Computed values

r²SCAN gives LaMgSi (space group C2/m) a ΔE_hull of 66 meV atom⁻¹, a crystal binding energy relative to isolated atoms of 3.97 eV/atom, a total DOS at the Fermi energy of 0.39 per eV per atom, a bare electronic specific heat coefficient γ of 2.76 mJ/(mol K²) and a theoretical density of 4.27 g cm⁻³.
r²SCAN predicts that Cu5PdY6 (space group No. 65) has a ΔE_hull of 26 meV atom⁻¹, a crystal binding energy relative to isolated atoms of 4.36 eV/atom, a total DOS at the Fermi energy of 0.58 per eV per atom, a bare electronic specific heat coefficient γ of 16.4 mJ/(mol K²) and a theoretical density of 6.34 g cm⁻³.
first-order quasi-harmonic phonons in HSE06 (with r2SCAN's k-mesh correction) predicts that B3NO3 (space group No. 155) has an average linear thermal expansion coefficient at 300 K (HSE06) of 12.5 ppm/K, a mean αL (HSE06, 300–1000 K) of 14.7 ppm/K, a HSE06-calculated mean Grüneisen constant at 300 K of 0.44, a HSE06-calculated thermal pressure slope αV·KT at 300 K of 0.85 MPa/K, a Reuss bulk modulus BR at 300 K (HSE06) of 21.5 GPa and a constant-pressure heat capacity Cp at 300 K (HSE06) of 82.6 J/(mol K).
PBEsol+DMFT gives Ge2Si2VW (space group No. 38) a Sommerfeld coefficient γ of 5.634 mJ/(mol K²).
r²SCAN gives BiMg14Si (space group No. 187) a ΔE_hull of 101 meV atom⁻¹, a crystal binding energy relative to isolated atoms of 1.92 eV/atom, a total DOS at the Fermi energy of 0.37 per eV per atom, a bare electronic specific heat coefficient γ of 14.1 mJ/(mol K²), a theoretical density of 2.70 g cm⁻³ and an energy of formation including the spin-orbit interaction of 0.017 eV/atom.
In experiments on WP2 (Cmc21), the Sommerfeld coefficient is 1.5 mJ/(mol K²) (at low temperatures, by heat capacity, on single crystals). PBEsol + spin-orbit coupling predicts that orthorhombic tungsten diphosphide has a λ of 0.21, a proportion of the total e-ph coupling strength λ carried by the three lowest-lying branches of 26 %, a superconducting transition temperature of 0.00 K, an anisotropic superconducting transition temperature of 0.00 K, a renormalized Sommerfeld coefficient γ0(1 + λep) of 1.7 mJ/(K² mol of formula units) and a D(EF) including both spins of 0.20 per eV per atom.
PBEsol+DMFT predicts that RuBC (space group P21/m) has a Sommerfeld coefficient γ of 3.498 mJ/(mol K²).
r²SCAN gives Tl3Cu2F7 (space group I4/mmm) a ΔE_hull of 25 meV atom⁻¹, a crystal binding energy relative to isolated atoms of 3.57 eV/atom, a total DOS at the Fermi energy of 0.14 per eV per atom, a bare electronic specific heat coefficient γ of 4.1 mJ/(mol K²), a theoretical density of 7.75 g cm⁻³ and an energy of formation including the spin-orbit interaction of -1.837 eV/atom.
r²SCAN gives La3BiO7 (space group Cmcm) a vibrational entropy S_vib at T = 50 K of 23 J/(mol K), a vibrational entropy S_vib at T = 100 K of 78 J/(mol K), a vibrational entropy S_vib at T = 200 K of 187 J/(mol K), a vibrational entropy S_vib at T = 298 K of 272 J/(mol K), a vibrational entropy S_vib at T = 600 K of 446 J/(mol K) and a vibrational entropy S_vib at T = 1000 K of 582 J/(mol K).
r²SCAN gives NiPtP (space group P21/m) a ΔE_hull of 63 meV atom⁻¹, a crystal binding energy relative to isolated atoms of 5.03 eV/atom, a total DOS at the Fermi energy of 0.33 per eV per atom, a bare electronic specific heat coefficient γ of 2.37 mJ/(mol K²), a theoretical density of 12.01 g cm⁻³ and an energy of formation including the spin-orbit interaction of -0.436 eV/atom.
r²SCAN gives O2PTi3 (space group No. 164) a ΔE_hull of 360 meV atom⁻¹, a crystal binding energy relative to isolated atoms of 5.81 eV/atom, a total DOS at the Fermi energy of 0.49 per eV per atom, a bare electronic specific heat coefficient γ of 6.90 mJ/(mol K²) and a theoretical density of 4.91 g cm⁻³.
r²SCAN gives Pd3AuAl2 (space group P21/m) a ΔE_hull of 0.0 meV atom⁻¹, a crystal binding energy relative to isolated atoms of 4.56 eV/atom, a total DOS at the Fermi energy of 0.22 per eV per atom, a bare electronic specific heat coefficient γ of 3.06 mJ/(mol K²), a theoretical density of 10.66 g cm⁻³ and an energy of formation including the spin-orbit interaction of -0.745 eV/atom.
r²SCAN predicts that Ba2GeInPt6 (space group No. 12) has a ΔE_hull of 44 meV atom⁻¹, a crystal binding energy relative to isolated atoms of 5.17 eV/atom, a total DOS at the Fermi energy of 0.33 per eV per atom, a bare electronic specific heat coefficient γ of 7.7 mJ/(mol K²), a theoretical density of 11.8 g cm⁻³ and an energy of formation including the spin-orbit interaction of -0.682 eV/atom.
r²SCAN predicts that CuPd4Ti (space group No. 12) has a ΔE_hull of 42 meV atom⁻¹, a crystal binding energy relative to isolated atoms of 4.60 eV/atom, a total DOS at the Fermi energy of 0.42 per eV per atom, a bare electronic specific heat coefficient γ of 5.94 mJ/(mol K²) and a theoretical density of 10.32 g cm⁻³.
r²SCAN gives orthorhombic perovskite potassium calcium fluoride (KCaF3) a vibrational entropy S_vib at T = 50 K of 15.0 J/(mol K), a vibrational entropy S_vib at T = 100 K of 49.0 J/(mol K), a vibrational entropy S_vib at T = 200 K of 108.5 J/(mol K), a vibrational entropy S_vib at T = 298 K of 151.0 J/(mol K), a vibrational entropy S_vib at T = 600 K of 233.5 J/(mol K) and a vibrational entropy S_vib at T = 1000 K of 296.0 J/(mol K).
r2SCAN+rVV10 gives Br4LiTh (space group No. 10) a ΔE_hull of 67 meV atom⁻¹, a crystal binding energy relative to isolated atoms of 4.07 eV/atom, a total DOS at the Fermi energy of 0.12 per eV per atom, a bare electronic specific heat coefficient γ of 1.68 mJ/(mol K²), a theoretical density of 5.18 g cm⁻³ and an energy of formation including the spin-orbit interaction of -1.747 eV/atom.